Calculated properties

According to r²SCAN, Sn3Ra in P63/mmc has an energy above competing phases of 28 meV/atom and a states at Fermi level of 0.44 per eV per atom.
According to r²SCAN, Mo3B in P422 has a bulk modulus of 277 GPa.
According to r2SCAN+rVV10, Tl3OI in P63/mmc has a density of 8.80 g/cm³, an energy above competing phases of -8 meV/atom and a cohesive energy of 2.98 eV/atom.
At the HSE level, SnPbCa2Se4 in Cmmm shows a calculated band gap of 0.44 eV.
According to HSE, KLuMgCN2F4 in Pnma has a calculated band gap of 5.84 eV.
At the r2SCAN+rVV10 level, Tl2Sb2S in P31m shows a static permittivity of 21.7.
At the Slack's formula on r2SCAN's elastic constants level, PtSiS in P213 shows a lattice thermal conductivity at 300 K by Slack's formula of 14.2 W/(m K).
According to EAM (force field), Al5WTi2 in P4/mmm has a volume of 17.0 Å³ per atom.
At the GGA-PBE level, CaO shows a hole mass (harmonic mean over directions) of 0.865 m_e.
At the r²SCAN level, Mn2BaH2 in C2/m shows an energy of formation of 0.10 eV per atom.
According to r²SCAN, HfCu2GeS4 in Cm has a volume of 18.4 Å³ per atom.
At the r²SCAN level, FeRuO4 in P21/c shows an energy of formation of -1.33 eV per atom.
According to HSEsol, MgCuAcS3 in P21/m has a calculated least direct gap of 1.99 eV, a density of 5.51 g/cm³ and an energy above competing phases of 32 meV/atom.
According to r²SCAN, ZnCuBaAs2 in I-4m2 has a density of 6.32 g/cm³, a cohesive energy of 3.32 eV/atom and a states at Fermi level of 0.40 per eV per atom.
At the r²SCAN level, RhSrF7 in P-1 shows an energy of formation of -2.47 eV per atom.
According to r²SCAN, PrNaTe2 in Fd-3m has an energy of formation of -1.60 eV per atom.
At the r²SCAN level, SnLi in Pmma shows an energy above competing phases of 16 meV/atom and a states at Fermi level of 0.26 per eV per atom.
At the r2SCAN+rVV10 level, TaI3Br2 in P-1 shows a density of 5.53 g/cm³ and an energy above competing phases of 8 meV/atom.
At the GGA-PBEsol level, AuRa in Pm-3m shows a density of 10.84 g/cm³ and a states at Fermi level of 0.88 per eV per atom.
According to r²SCAN, MAX-phase GaV2C has a bulk modulus of 189 GPa.
According to PET-MAD-S 1.6 (machine-learned potential), B2 AgMg (+4.5% biaxial strain in the (001) plane, other dimensions held) has a lowest optical phonon at the zone centre (negative if imaginary) of 168.5 cm⁻¹.
According to r²SCAN, CeRaO3 in Imma has a net moment of 0.00 μB per atom.
According to optB88-vdW, SrS in Fm-3m (on the lattice of BaS) (remark: doubtful) has a mean electron mass of 0.26 electron masses.
According to PBEsol+DMFT at 600 K, orthorhombic LaFeO3 in Pnma (double counting: following, kelvin: 600) has a magnetic ions' share of the states at the poorer edge of the gap by DMFT, taken as 0 if there is no gap or a wide band sets it of 46 %.
At the r²SCAN level, Cr3B4 in Immm shows a volume of 8.0 Å³ per atom. In the lab, Cr3B4 (Immm) shows a volume of 8.20 Å³/atom (diffraction).
According to GGA-PBEsol, famatinite-type In0.25Ga0.75P has a transverse speed of sound in a polycrystal of 3.264 km/s and an elastic Debye temperature of 389.4 K.
At the r2SCAN+U+rVV10 level, CaFeO2 in P-421m shows a density of 4.21 g/cm³ and an energy above competing phases of 31 meV/atom.
At the HSE level, SrRa2I6 in I4/mmm shows a calculated band gap of 4.35 eV.
At the r²SCAN level, Cs2SiF6 in Fm-3m (on the lattice of Rb2SiF6) shows a static permittivity of 4.0.
At the r2SCAN+rVV10 level, TiNa2Cs2Se4 in P42/mcm shows a net moment of 0.00 μB per atom.
At the r²SCAN level, ZnIr2Cr in P63/mmc shows a volume of 13.7 Å³ per atom.
At the PET-OMAD-S (machine-learned potential) level, BiMg2BaAs in C2/m shows a volume of 29.8 Å³ per atom.